HSE06 gives triclinic PbSi3Ge8 in #1 a formation energy of 0.1 eV per atom.

r²SCAN gives cubic V6NiGa in #200 an unscreened Drude ħω_p of 3.24 eV, a ħω of the lowest plasmon of 18.73 eV, a plasmonic quality factor −ε1/ε2 at 633 nm of 0.38, a solar absorptance of an opaque sample of 33 %, a VLT (10 nm film) of 15 % and an average interband ε₂ between 800 and 2500 nm of 65.

r²SCAN gives monoclinic nickel tungsten oxide in #13 (biaxially strained by -2% in the (001) plane) (remark: not the ground state) a magnetic moment per atom of 0.3 μ_B/atom.

r2SCAN+rVV10 predicts that a film of AuSn(10-11) on dicalcium germanide (100) has a shortest nearest-neighbour distance across the interface of 2.52 Å.

r²SCAN predicts that hexagonal NaHg2 in #191 (remark: metallic, and in good metals electrons carry most of the heat) has a B/G ratio of 2.49, a compressional wave velocity of 2.15 km s⁻¹, a transverse wave speed cT of 1.10 km s⁻¹, an average sound velocity of 1.23 km s⁻¹, a Debye temperature of 126 K and a κ_min of 0.29 W/(m K).

r2SCAN+U predicts that monoclinic Na3Fe(PO4)2 in #15 (at 300 kelvin) has a median free path of the heat carriers of 4.9 nm, a median group velocity vg of the heat carriers of 2.9 km s⁻¹ and a median heat-carrier lifetime of 1.6 ps.

r²SCAN predicts that the (103) surface of PdPt2 in I4/mmm (ending in PdPt2 over PdPt2) has a Pt magnetic moment (topmost sites, within atomic spheres) of 0.26 Bohr magnetons and a Pd magnetic moment (topmost sites, within atomic spheres) of 0.24 Bohr magnetons.

r²SCAN gives a (101)-oriented tetragonal Mg2TiAu3 surface in #123 (slab thickness = 9.1 Å) a surface formation energy of 1.3 J m⁻².

HSE06 gives Rb3Mn2GeBr9 in P-3m1 a calculated direct gap Eg^dir of 3.55 eV.

r2SCAN+rVV10 gives orthorhombic CsNaLiBr3 in #63 an E_hull of 4 meV/atom, a cohesive energy of 3.19 eV per atom and a ρ of 3.64 g/cc.

r²SCAN predicts that Nb2VFe3 in P63/mmc has a d(log moment)/d(log volume) of 1.24 and a bulk modulus (K) of 186 GPa.

r²SCAN predicts that a (001)-oriented tetragonal Rh2CrSn surface in #139 (top layer half a plane of CrSn, then 2 Rh) has an E_vac − EF of 4.2 eV.

r²SCAN predicts that L12 PdCu3 has a calculated band gap Eg of 0.0 eV. Experiment gives PdCu3 (Fm-3m) a band gap of 0 eV (a metal, no gap).

r²SCAN predicts that orthorhombic YbNiC2 in #38 has a ⟨q_Bader⟩(Yb) of 1.61 e, a ⟨q_Bader⟩(Ni) of 0.16 e and a ⟨q_Bader⟩(C) of -0.89 e.

r2SCAN+U+rVV10 gives monoclinic RbYFeBr6 in #5 an effective mass of holes in the c direction of 20 mₑ.

G0W0 from r2SCAN gives trigonal SbTe2 in #164 (start: r²SCAN) a hot-electron lifetime at 2 eV (G0W0) of 15.4 fs, a G0W0 electron inelastic scattering length at 2 eV of 9.8 nm, an inelastic lifetime τ of 2 eV holes in the G0W0 approximation of 3.4 fs, a hole IMFP at 2 eV (G0W0) of 2.9 nm and a G0W0 electron inelastic scattering length at 5 eV of 2.4 nm.

HSE06 fit to orders gives AlV2O4 in I41/amd (transition: Néel) a Néel temperature in the mean-field approximation from a fit to HSE06 energies of magnetic configurations of 724 K, a Curie-Weiss temperature from HSE06 energy mapping of -835 K, a spin-wave bandwidth (HSE06, total-energy mapping) of 220 meV and a HSE06 magnon velocity vm by the energy-mapping method of 41.4 km s⁻¹.

r2SCAN with HSE06 band edges gives a vacant Bi site (Va(Bi)) in monoclinic Ca2Bi2O5 in #14 (remark: By its imaginary polar vibration the perfect crystal would distort at 0 K, and these numbers are for the undistorted form) an E(−2/−3) - E_VBM of 1.06 eV and an E_CBM - E(−2/−3) of 1.83 eV.

r²SCAN gives tetragonal CaRu2O5 in #136 an atomic volume of 12 Å³ per atom.

r²SCAN predicts that chalcopyrite magnesium silicon diphosphide in #122 has a lattice dilation term of the bandgap temperature coefficient at 300 K of -0.03 meV/K, an implicit (lattice dilation) part of the zero-point bandgap correction of 4 meV and a thermal expansion (TE) correction to the static-lattice bandgap at 300 K of -3 meV.

r²SCAN gives filled skutterudite CaRu4As12 a real permittivity ε′ at 633 nm of 21 and an absorptive part ε2 of the complex permittivity for 633 nm light of 7.4.

r2SCAN+rVV10 predicts that BiPt4Te8 in R-3m has a plasma energy ħω_p of 3.02 eV, a vF,rms of 5.49 ×10⁵ m/s, a λ × ρ0 of 34.1 ×10⁻¹⁶ Ω m², a lowest plasma frequency ωp of 2.81 eV, a maximum Drude plasma frequency of 3.41 eV and a ρλ along the most favorable axis of 28.7 ×10⁻¹⁶ Ω m².

r2SCAN+U predicts that ZnCo(HPO3)2·5H2O in P-1 has an electric field gradient (EFG) Vzz at zinc nuclei of 1.96 ×10²¹ V/m², a Zn-site field-gradient asymmetry parameter of 0.89, a magnitude of the Zn quadrupole coupling constant of 5.78 MHz and a frequency of the uppermost Zn NQR line of 1.56 MHz.

r2SCAN+rVV10 gives monoclinic C10H8N2S2 in #14 an electric field gradient (EFG) Vzz at nitrogen nuclei of -7.53 ×10²¹ V/m², a N-site field-gradient asymmetry parameter of 0.04, a magnitude of the N quadrupole coupling constant of 3.72 MHz, a frequency of the uppermost N NQR line of 2.83 MHz, an electric field gradient (EFG) Vzz at sulfur nuclei of 16.4 ×10²¹ V/m² and a S-site field-gradient asymmetry parameter of 0.81.

r²SCAN gives Sc5AuGa4 in P4/mmm a hyperbolic window width of 0.00 eV and an average interband ε₂ between 800 and 2500 nm of 39.

r2SCAN+U+rVV10 gives monoclinic PbFe2Cl8 in #12 a NN Fe–Cl separation of 2.17 Å and a NN Pb–Cl separation of 2.87 Å.

r²SCAN gives monoclinic Sc2Zn2Ge3 in #12 an average interband ε₂ between 800 and 2500 nm of 26.

r²SCAN predicts that rhombohedral caesium hexabromoniobate(V) in #166 has an average electronic part of the relative permittivity of 3.816 and a n∞ (orientational average) of 1.953.

r²SCAN gives hafnium zirconate in #4 an averaged Hf self-IFC of 355 N/m, an averaged Zr self-IFC of 345 N/m and an averaged O self-IFC of 220 N/m.

r²SCAN predicts that rhombohedral Pb3ZnS3Te in #160 has a calculated lowest direct band-gap energy E_dir of 1.837 eV.

r2SCAN shifted to the HSE06 gap gives trigonal NaLiCeF6 in #163 a refractive index n (λ → ∞) of 1.51, an optical dielectric constant of 2.28, a refractive index at 589 nm of 1.53, a double refraction at long wavelengths of 0.063, a birefringence at 589 nm of 0.067 and an Abbe number of 43.

a hybrid's calculation of manganese's light (HSE06 ΔSCF on r2SCAN+U's structure, scaled to measurement) predicts that monoclinic MgZnPN3 in #9 (ion: Mn2+, site: Zn) has a Mn²⁺ photoluminescence (PL) energy of 1.66 eV.